DFT results

F15 Pr1 Zr3 [R3m] by r2SCAN → E_f -4.11 eV/atom
CdI2-type titanium dichloride by r2SCAN (remark: it relaxed far from the starting structure) → E_f -1.79 eV/atom [experiment: formation enthalpy -515.5 kJ/mol (298.15 K)]
Ba1 Cs1 F1 Te1 [P4/nmm] by PET-MAD-S 1.6+D3(BJ) (machine-learned potential) → E_f -2.44 eV/atom
Ag1 As3 Sn2 [Cc] by LDA → E_f 0.03 eV/atom
Ba1 Cu2 Ge2 La1 [P3̄m1] by MS2 (remark: doubtful: it includes the strain energy of another functional's geometry) → E_f -0.52 eV/atom
Ni1 S4 Sc2 [Fd3̄m] by PET-OMat-S (machine-learned potential) (remark: not the ground state) → E_f -1.35 eV/atom
Br6 Hg1 Na1 U1 [P3̄1c] by r²SCAN+rVV10 → E_f -1.29 eV/atom
Nb3Tl [Pm-3n] by PBEsol → E_f 0.14 eV/atom
Ga1 Sn5 Sr1 [P1] by r2SCAN → E_f -0.18 eV/atom
FeGa3 [P42/mnm] by HSEsol → E_f 0.00 eV/atom [experiment: formation enthalpy -99.2 kJ/mol (powder, 298 K, direct synthesis calorimetry)]
Ca1 Cs2 Cu2 S4 [C2/m] by r2SCAN → E_f -1.13 eV/atom
Ba1 O4 Sn3 [P6̄2c] by r²SCANh → E_f -1.84 eV/atom
Zr5FeAu2 [I4/mcm] by r2SCAN → E_f -0.38 eV/atom
Cr4Mn5Al [P4/mmm] by r2SCAN → E_f -0.04 eV/atom
Al4 As1 N1 Sb2 [R3m] by LDA → E_f -0.22 eV/atom
Ca1 Ir1 Ru1 Sn2 [I4̄m2] by revTPSS → E_f -0.31 eV/atom
ReCl₃ (rhenium trichloride) [R3̄m] by BLYP (remark: it relaxed far from the starting structure) → E_f -0.78 eV/atom [experiment: formation enthalpy -0.684 eV/atom (298 K)]
Ba1 Sc2 Se4 [Fd3̄m] by r2SCAN → E_f -1.93 eV/atom
Cs2 F7 Rb1 Si1 [Cmmm] by r2SCAN → E_f -3.33 eV/atom
Al3 Co2 Ti3 [P4/mmm] by HSE06 → E_f -0.35 eV/atom
Ag4 Ge1 Si1 Te6 [Cm] by r²SCAN+D3(BJ) (remark: doubtful: it includes the strain energy of another functional's geometry) → E_f -0.05 eV/atom
Al5 As2 P3 [R3m] by PET-OMat-S (machine-learned potential) → E_f -0.56 eV/atom
RbAc(HF2)2F2 [C2/c] by r2SCAN → E_f -3.11 eV/atom
B3 Ga5 N7 P1 [P3m1] by LDA (remark: doubtful: it includes the strain energy of another functional's geometry) → E_f -0.58 eV/atom